First-principles data

Crystal  Symmetry  Case  Functional  Result  expt.
Ag3 In1  Pmm2  -  DFT (LDA)  softest optical mode frequency at q = 0 (negative if unstable) 62.72 1/cm  -
Ti  P6/mmm  at 8 GPa  PET-OMat-S (machine-learned potential)  softest optical mode frequency at q = 0 (negative if unstable) 125.2 1/cm  -
lanthanum copper oxyselenide  P4/nmm  (001) plane strained biaxially by +2%  DFT-PBEsol  softest optical mode frequency at q = 0 (negative if unstable) 34.40 1/cm; relative permittivity εr (electronic contribution, averaged over directions) 8.421; directionally averaged long-wavelength refractive index 2.902  -
ordered Cd0.5Zn0.5S  P-4m2  (001) plane strained biaxially by -2.4%  RPBE  softest optical mode frequency at q = 0 (negative if unstable) 67.03 1/cm  -
rock salt sodium chloride  Fm-3m  (001) plane strained biaxially by +0.75%  DFT-r2SCAN  softest optical mode frequency at q = 0 (negative if unstable) 170.7 1/cm  -
Al2 Rh1 Ta1  P4/mmm  in the TaRhCo2 lattice  DFT-r2SCAN  softest optical mode frequency at q = 0 (negative if unstable) 197.2 1/cm  -
L12 YIn3  -  (001) plane strained biaxially by -0.5%  DFT-PBEsol  softest optical mode frequency at q = 0 (negative if unstable) 94.88 1/cm; phonon contribution to the basal-plane electrical resistivity at 300 K 12.22 micro-ohm cm; phonon contribution to the c-axis resistivity at 300 K 12.88 micro-ohm cm; λ 0.450; 300 K electron mean free path 9.852 nm  unstrained YIn3 (Pm-3m): resistivity = 8 μΩ cm (single crystal, 295 K, four-wire resistance)
Mo3 N6 W1 Zr2  P3m1  -  PET-OMat-S (machine-learned potential)  softest optical mode frequency at q = 0 (negative if unstable) 81.64 1/cm  -
TiF2  Fm-3m  -  CHGNet 0.3.0 (machine-learned potential)  softest optical mode frequency at q = 0 (negative if unstable) 203.8 1/cm  -
bismuth tellurochloride  P6_3mc  -  PBE+D3(BJ)  softest optical mode frequency at q = 0 (negative if unstable) 21.34 1/cm  -
Ge2 Si2 Ta1 Ti1  F222  -  DFT-r2SCAN  softest optical mode frequency at q = 0 (negative if unstable) 125.9 1/cm  -
Au1 Ga1 La1  P6_3/mmc  -  DFT-PBEsol  softest optical mode frequency at q = 0 (negative if unstable) 56.89 1/cm  -
F12 Hf1 K2 W1  Cmmm  -  PET-MAD-S 1.6 (machine-learned potential)  softest optical mode frequency at q = 0 (negative if unstable) -39.02 1/cm  -
zinc blende cadmium telluride  F-43m  (001) plane strained biaxially by -2%  DFT (LDA)  softest optical mode frequency at q = 0 (negative if unstable) 150.2 1/cm  -
Ru2CuAl  Fm-3m  -  DFT-PBEsol  softest optical mode frequency at q = 0 (negative if unstable) 154.8 1/cm  -
Ca2 P2 Zn1  I4/mmm  -  PBEsol+D3(BJ)  softest optical mode frequency at q = 0 (negative if unstable) 60.20 1/cm  -
ZrNbCN  I41md  -  DFT-r2SCAN  softest optical mode frequency at q = 0 (negative if unstable) 152.4 1/cm  -
Al1 B4 Ga1 Mn4  Cmmm  -  MACE-MPA-0 (machine-learned potential)  softest optical mode frequency at q = 0 (negative if unstable) 123.6 1/cm  -
lanthanum oxyselenide  P-3m1  -  DFT-PBEsol  softest optical mode frequency at q = 0 (negative if unstable) 104.6 1/cm; lattice thermal conductivity (κxx + κyy + κzz)/3 at 300 K 10.43 W/mK; κL (⊥ c, 300 K) 11.05 W/mK; κph ∥ c at 300 K 9.175 W/mK; mean κ_lat of the monoisotopic crystal at T = 300 K 10.64 W/mK  -
YVO4  I41/amd  -  DFT-PBE  softest optical mode frequency at q = 0 (negative if unstable) 100.0 1/cm  -
CdInAlO4  R3m  -  PET-OMat-S (machine-learned potential)  softest optical mode frequency at q = 0 (negative if unstable) 71.64 1/cm; lattice thermal conductivity (κxx + κyy + κzz)/3 at 300 K 9.122 W/mK; κL (⊥ c, 300 K) 12.09 W/mK; κph ∥ c at 300 K 3.195 W/mK; mean κ_lat of the monoisotopic crystal at T = 300 K 9.253 W/mK  -
tetragonal magnesium fluoride  -  -  PET-OMAD-S (machine-learned potential)  softest optical mode frequency at q = 0 (negative if unstable) -31.90 1/cm  -
Al1 Ga2 N2 P1  I-4m2  -  PET-OMat-S (machine-learned potential)  softest optical mode frequency at q = 0 (negative if unstable) 115.2 1/cm  -
breithauptite (nickel antimonide)  -  at 20 GPa  DFT-PBEsol  softest optical mode frequency at q = 0 (negative if unstable) 175.0 1/cm; phonon contribution to the basal-plane electrical resistivity at 300 K 5.261 micro-ohm cm; phonon contribution to the c-axis resistivity at 300 K 7.032 micro-ohm cm; λ 0.223; 300 K electron mean free path 17.89 nm  -